Simulation summary

compound, space group, system, theory, remark, result, measured
orthorhombic BaNd2CoO5, #71, -, r²SCAN+U, -, conduction-band effective mass 0.89 m₀, -
Rb3(CO3)F, R-3c, -, DFT (r2SCAN), -, avg. Bader vol. (Rb) 25.5 Å^3; avg. Bader vol. (C) 3.9 Å^3; avg. Bader vol. (O) 17.8 Å^3; avg. Bader vol. (F) 16.1 Å^3, -
tetragonal KSrAs, #129, on the lattice of KSrSb, DFT (LDA), -, conduction-band effective mass 0.18 m₀, -
AlB2-type zirconium diboride, -, C interstitial defect (C_i), DFT (r2SCAN), with the framework broken, binding energy for single-C insertion -4.52 eV, -
tetragonal Tl2TeBr6, #128, -, MS2, -, cell volume per atom 34 Å³/atom, volume 33.10 Å³/atom (diffraction)
ScAgO, P4/nmm, on the lattice of LuAgO, DFT-PBEsol, without LO-TO splitting, highest phonon wavenumber at q = 0 (without LO–TO splitting) 523 cm⁻¹, -
weberite-type Dy3TaO7, #20, -, DFT (r2SCAN), -, elastic stiffness C44 109 GPa; elastic stiffness C55 99.3 GPa; elastic stiffness C66 80.1 GPa, -
Sc3Pd2Al3Si, P-62m, -, DFT (r2SCAN), -, shortest Al–Si bond length 2.59 angstrom; shortest Pd–Al bond length 2.66 angstrom; shortest Sc–Si bond length 2.81 angstrom, -
rhombohedral LiCa2AgBr6, #146, +1.5% uniaxial strain along [1-100], DFT-PBEsol, -, min. optical phonon freq. at Γ (imag. as negative) 43.74 cm⁻¹, -
La2RhGa5, Cmcm, -, DFT (r2SCAN), -, shortest Rh–Ga bond length 2.46 angstrom; shortest Ga–Ga bond length 2.55 angstrom; shortest La–Ga bond length 3.14 angstrom, -
monoclinic YBS3, #14, n-type conduction, HSE06 with spin–orbit coupling, -, Seebeck coefficient at 600 K and a carrier concentration of 1e+18 cm⁻³ -668 μV K⁻¹; Seebeck coefficient at 600 K and a carrier concentration of 1e+19 cm⁻³ -471 μV K⁻¹; Seebeck coefficient at 600 K and a carrier concentration of 1e+20 cm⁻³ -280 μV K⁻¹; Seebeck coefficient at 600 K and a carrier concentration of 1e+21 cm⁻³ -116 μV K⁻¹, -
monoclinic Tl2Hg3Te4(10-1) surface, #15, -, r²SCAN+rVV10, -, E_surf 0.3 J/m², -
Ti4InC2Se, P-6m2, -, DFT-PBEsol, without LO-TO splitting, highest phonon wavenumber at q = 0 (without LO–TO splitting) 629 cm⁻¹, -
iron/cadmium selenide (0001) Schottky junction, -, -, r²SCAN with HSE06 band edges, this method failed a lab check: a barrier's change between two contacts on one III–V crystal; this method failed a lab check: a barrier's change between two nitrides or other such compounds on Si or Ge, n-type barrier height -0.19 eV; p-type barrier height 1.60 eV, -
CuAlTeSe, Cc, Fe on Cu's site, DD-RSH-CAM, -, (0/+1) CTL above the VBM 2.48 eV; (0/+1) CTL below the CBM 0.23 eV, -
a-Ga9Sb12Te79, -, -, a learned potential, -, volumetric mass density 5.801 g/cc; number density 28.707 atoms/nm³; ⟨CN⟩ 2.806, -
LaAuZn, Pnma, -, DFT (r2SCAN), -, interband ε2 at 0.5 eV 112; interband ε2 at 0.75 eV 79; interband ε2 at 1 eV 46; interband ε2 at 1.25 eV 28; interband ε2 at 1.5 eV 19; interband ε2 at 2 eV 13, -
monoclinic ZrMo2Se4Te2, #8, -1.5% biaxial strain in the (010) plane, r²SCAN+rVV10, doubtful: the gap is so narrow that the bands may be crossed or inverted, theoretical minimum direct band gap 0.298 eV, -
tetragonal CsAlTe2, #140, -, SG4, -, cell volume per atom 36 Å³/atom, -
tetragonal Y2Cu2O2TeSe, #99, -, r²SCAN with spin–orbit coupling, -, "σa/τ (undoped, 900 K) 0.0011 ×10¹⁸ per Ω m s; intrinsic c-axis conductivity per unit relaxation time (σc/τ) at T = 900 K 0.00037 ×10¹⁸ per Ω m s", -
trigonal Ga4Cr2O9, #165, -, hybrid DFT (HSE06), -, clamped-ion dielectric permittivity ε(∞) 4.27; refractive index (RI) 2.07; refractive index anisotropy (Δn) 0.019; normal-incidence reflectivity from ε∞ 0.121; electronic dipole polarizability 18.1 Å³ per formula unit, -
orthorhombic AuP, #74, -, r²SCAN with spin–orbit coupling, -, valence-band spin splitting 0.00 meV; coefficient α of the SOC-induced valence-band spin splitting 0.00 eV Å; conduction-band spin splitting 0.00 meV; k-linear conduction-band spin-splitting coefficient 0.00 eV Å, -
monoclinic CrV2S4(110) surface, #12, terminated by S over V, DFT (r2SCAN), -, E_surf 0.9 J/m², -
cubic selenium (Se), #221, "(111) surface, 9.7 Å film", hybrid DFT (HSE06), doubtful: it includes the strain energy of another functional's geometry, E_surf 0.1 J/m², Se (P3121): mean surface energy 0.291 J/m² (sessile drop)
triclinic C22H8S6, #2, -, HISS, doubtful, conduction-band effective mass 2.97 m₀, -
La2SnP, Cmcm, -, r²SCAN+rVV10, -, ε′(633 nm) 8.2; imaginary relative permittivity (2nk) at 633 nm 11, -
monoclinic Cs2Dy2US6, #12, -, r²SCAN+rVV10, -, shortest U–S bond length 2.71 angstrom; shortest Dy–S bond length 2.74 angstrom; shortest Cs–S bond length 3.49 angstrom, -
tetragonal Sn4SbAs2(101) surface, #121, 15.7 Å film, r²SCAN-L, -, theoretical bandgap 0.0 eV, -
HoNiSb (100) covered by hafnium nitride (100), -, -, r²SCAN+rVV10, this method failed a lab check: work of separation, W_sep 2.27 J/m², -
orthorhombic LaIr2Al5, #71, 193Ir Mössbauer resonance, DFT (r2SCAN), -, Ir Mössbauer isomer shift with respect to iridium metal 1.26 mm/s, -
monoclinic Na2Tl3OsO6, #12, -, DFT (r2SCAN), -, mean-field estimate of the ordering temperature 243 K; asymptotic Curie temperature 243 K; magnon band width 235 meV, -
tetragonal cupric oxide (CuO), #131, -, DFT (r2SCAN), -, energy above the ground-state hull 9 meV per atom; E_coh 4.13 eV per atom; ρ_calc 6.14 g/cc, "CuO (C2/c): cohesive energy 744.8 kJ/mol (standard enthalpy of atomisation at 298 K), density 6.5 g/cm³ (298 K)"